Calculated properties

| compound | symmetry | experimental value | theory | result |
|---|---|---|---|---|
| anti-CdI2-type Ti₂O | - | - | DFT-r2SCAN | λe-ph 0.24; relative contribution of the three lowest phonon branches to λ 31 %; superconducting Tc 0.00 K; anisotropic superconducting transition temperature 0.00 K; Sommerfeld constant γ including the electron-phonon factor (1 + λ) 2.7 mJ/(K² mol of formula units); DOS at EF summed over both spin channels 0.31 per eV per atom |
| C12H10N2PtS2 | C2/c | - | r2SCAN+rVV10 | cohesive energy including spin-orbit coupling 5.08 eV/atom |
| double perovskite Ca₂CoTeO₆ | - | ordered moment = 2.37 μB (for Co, at 2.2 K, by neutron diffraction, on a powder) | DFT-HSE06 | magnitude of the largest Co magnetic moment within atomic spheres 2.63 μ_B |
| Sr₂MgSb₂ | Cmc2₁ | - | PET-MAD-S 1.6 (machine-learned potential) | G_VRH 21.00 GPa; E_Hill 51.70 GPa; Poisson's ratio νH in the Hill approximation 0.231; longitudinal sound velocity vl (polycrystalline) 3.730 km/s; transverse sound velocity vt of the polycrystalline aggregate 2.206 km/s; θD from elastic constants 224.4 K |